First-principles data

DD-r²SCANH with spin-orbit coupling predicts that molybdenum sulfide selenide in P3m1 has a computed band gap of 1.18 eV. In experiments on MoSeS (Janus 1H monolayer, P3m1), the optical gap is 1.75 eV (monolayer, 77 K, photoluminescence).
DFT-HSE06 gives CaSnO3 in R-3 (-3% uniaxial strain along [11-20]) a computed band gap of 4.89 eV. Experiment gives unstrained CaSnO3 (R-3) a band gap of 4.4 eV (powder, optical absorption).